Hf₃Ru₂Ni in P4/mmm, no. 123 was studied in LDA (remark: doubtful: it includes the strain energy of another functional's geometry), where its formation energy per atom equals -0.6 eV per atom. Within r2SCAN+U, Na₆MnCl₈ in Fm3̄m, no. 225 is found to have an rms atomic displacement of sodium per Cartesian direction at 0 K of 0.073 Å, an rms atomic displacement of manganese per Cartesian direction at 0 K of 0.053 Å and an rms atomic displacement of chlorine per Cartesian direction at 0 K of 0.061 Å. Within r2SCAN with hybrid band edges, an amorphous Hf₀.₅Ti₀.₅O₁.₇₁N₀.₁₉/GaN stack (remark: a learned potential made the glass; this method failed a lab check: barrier for electrons) is found to have a conduction band discontinuity (Hf₀.₅Ti₀.₅O₁.₇₁N₀.₁₉ minus GaN) of 0.828 eV. Within r2SCAN+SOC, Ni₃RuPt in P1̄, no. 2 is found to have a magnetocrystalline anisotropy K of 1.38 MJ/m³, a magnetocrystalline anisotropy energy of 0.13 meV per magnetic atom, an anisotropy field of 5.4 T, a magnetic hardness parameter κ of 2.03, a BH_max limit of 84 kJ/m³ and a spin magnetisation of 0.65 T. RbBO₂ in R3̄c, no. 167 was studied in G0W0 from r2SCAN, where its minimum direct gap from r²SCAN-based G₀W₀ equals 7.31 eV and its G₀W₀/r²SCAN gap difference E_g(direct) − E_g(fundamental) equals 0.00 eV. Mg3Pt5 in Cmmm was studied in r2SCAN+rVV10, where its D_calc equals 14.34 g/cm³, its energy relative to competing phases equals 3 meV/atom, its atomisation energy per atom equals 5.25 eV per atom and its electronic DOS g(E_F) equals 0.48 per eV per atom. Within r2SCAN+D3(BJ), Sn₃Se₄Te₂ in P3m1, no. 156 is found to have a frequency of the lowest Γ-point optical mode (negative values denote imaginary frequencies) of 17.01 1/cm. Within r²SCAN, ε-Bi₂O₃ is found to have a bulk modulus B_0 of 28 GPa. Measurements on Bi2O3 (alpha, monoclinic, P21/c) find a bulk modulus of 85.4 GPa (powder, 300 K, high-pressure synchrotron XRD). RbTlMoS₄ in Cmcm, no. 63 was studied in HSE06, where its calculated direct gap E_g^dir equals 1.44 eV, its calculated energy gap including spin-orbit interaction equals 1.27 eV and its calculated direct band gap with SOC equals 1.41 eV. Within r²SCAN, CaRuPtGe₂ in I4̄m2, no. 119 is found to have an average imaginary part of the interband relative permittivity (800–2500 nm) of 19. Within r2SCAN+rVV10, RbTlGeOS₂ in C2/m, no. 12 is found to have a convex hull distance ΔE_hull of 26 meV/atom, an atomisation energy per atom of 3.83 eV per atom, a D_calc of 4.78 g/cm³ and a formation enthalpy with spin-orbit coupling of -1.096 eV per atom. CrRuTe in Cmcm (at 4 GPa) was studied in vdW-DF3-opt1, where its electronic density of states near the Fermi level (within about 0.2 eV) equals 1.065 states/eV per atom. Within r²SCAN, GaCr₂V₂Se₈ in Imm2, no. 44 is found to have a current spin polarisation P of 86 %. 3R-NbS₂ was studied in r2SCAN+rVV10, where its Nb 4d electron count per atom (filled states) equals 4.0, its S 3p electron count per atom (filled states) equals 4.4 and its centroid of the occupied S 3p PDOS (E_VBM = 0) equals -2.93 eV. CaCd₃ZnTe₅ in R3m, no. 160 was studied in PET-OMat-S (machine-learned potential), where its second-order elastic constant C11 equals 46.59 GPa, its second-order elastic constant C12 equals 25.69 GPa, its second-order elastic constant C13 equals 22.41 GPa, its second-order elastic constant C33 equals 62.31 GPa and its second-order elastic constant C44 equals -4.90 GPa. Within r2SCAN shifted to the HSE06 gap, double perovskite Ba₂LuTaO₆ is found to have a threshold energy for direct absorption of 10 per micrometer of 5.37 eV, a linear absorption coefficient (direct transitions, 589 nm) of 0.00 per μm and a photovoltaic efficiency limit of a 0.5 μm film from direct optical transitions of 0.0 %. Within r2SCAN+rVV10, hcp Tl(0001) covered by hexagonal Ta₅N₆(0001) is found to have an interfacial work of separation of 1.69 J m⁻², a shortest distance across the interface of 2.89 Å and a ΔΦ (Ta₅N₆ relative to Tl) of 0.24 eV. cubic Co₂MnSi(111) covered by trigonal Ta₂C(0001) was studied in r2SCAN+rVV10, where its interfacial work of separation equals 4.99 J m⁻², its shortest distance across the interface equals 2.30 Å and its ΔΦ (Ta₂C relative to Co₂MnSi) equals 1.17 eV. Within r²SCAN, WCo₂Rh in Cmcm, no. 63 is found to have a net magnetization of 0.0 μB/atom. NH₄NbO(C₂O₄)₂·4H₂O in P2₁/m, no. 11 was studied in r2SCAN+rVV10, where its m_e* at 3° from [101] equals 7.5 m_e and its electron m* (∥ b) equals 14 m_e. CaLa2Zn9 in R-3m was studied in r²SCAN, where its unscreened free-carrier plasma energy ħω_p equals 4.45 eV, its energy of the lowest plasmon mode equals 11.81 eV, its Q_LSP (−ε′/ε″) at 633 nm equals 0.47, its percentage of solar radiation absorbed by an opaque slab equals 30 %, its visible transmittance T_vis at a film thickness of 10 nm equals 21 % and its bandwidth of hyperbolic dispersion equals 0.00 eV. Within r²SCAN, Hf2PtNiSi4 in Pm (+1.5% biaxial strain in the (001) plane) is found to have a lattice parameter a of 5.284 Å, a lattice parameter b of 3.982 Å, a c of 5.655 Å, a D_calc of 10.09 g/cm³, an average nearest-neighbor distance of 2.508 Å and a min. Hf–1NN distance of 2.694 Å. LaHf₂CuP₄ in Cmcm, no. 63 was studied in r²SCAN, where its mean Bader atomic volume of lanthanum equals 20.9 Å^3, its mean Bader atomic volume of hafnium equals 13.3 Å^3, its mean Bader atomic volume of copper equals 12.2 Å^3 and its mean Bader atomic volume of phosphorus equals 24.3 Å^3. Within r2SCAN+U, NiSi(BO₃)₂ in R3̄, no. 148 is found to have a Ni magnetic moment of 1.74 μB. Within r²SCAN, Ba2Pd3ZnSn4 in P-4m2 is found to have a zz component of the Ba electric-field-gradient tensor in its principal axis system of 3.83 ×10²¹ V/m², a quadrupole asymmetry parameter for barium of 0.62, a magnitude of the Ba quadrupole coupling constant of 21.9 MHz, a maximum barium nuclear quadrupole resonance (NQR) frequency of 11.6 MHz, a zz component of the Zn electric-field-gradient tensor in its principal axis system of -1.01 ×10²¹ V/m² and a quadrupole asymmetry parameter for zinc of 0.00. Within r²SCAN, Ca₂CuIrO₆ in P1̄, no. 2 is found to have a convex hull distance ΔE_hull of 56 meV/atom, an atomisation energy per atom of 5.02 eV per atom, a D_calc of 6.17 g/cm³ and a formation enthalpy with spin-orbit coupling of -1.808 eV per atom. Within r2SCAN+rVV10, Fm-3m RbF(100) on F-43m ZnTe(100) is found to have an interfacial work of separation of 0.402 J m⁻², a shortest distance across the interface of 2.00 Å and a dipole-induced potential shift at the interface of -3.02 eV. Within PBEsol, InCuO in P21/m (at 1.5 GPa) is found to have an electronic density of states near the Fermi level (within about 0.4 eV) of 0.182 states/eV per atom. Within HSE06, Mg₂Zn₃O₅ in I4/mmm, no. 139 (+3% (001) biaxial strain) is found to have a calculated lowest direct bandgap of 4.219 eV. When Zn0.6Mg0.4O (alloy, wurtzite, P63mc) is measured, the optical gap is 4.35 eV (film, 298 K, direct-gap plot, excitonic edge, barrier layer, optical transmittance). Cs₂ReBr₆ in Fm3̄m, no. 225 was studied in r2SCAN+rVV10, where its magnitude of the Re spin magnetic moment with spin-orbit coupling equals 1.93 μB. Ag₂CoSnS₄ in I4̄, no. 82 (+0.5% (001) biaxial strain) was studied in PBEsol, where its net magnetization equals 0.0 μB/atom. Zr₂MnPd in P4/mmm, no. 123 was studied in r²SCAN, where its small-sphere absorption in water over the 400–700 nm range equals 19 μm²/μm³ and its small-sphere absorption in water over the 700–1350 nm range equals 5.2 μm²/μm³.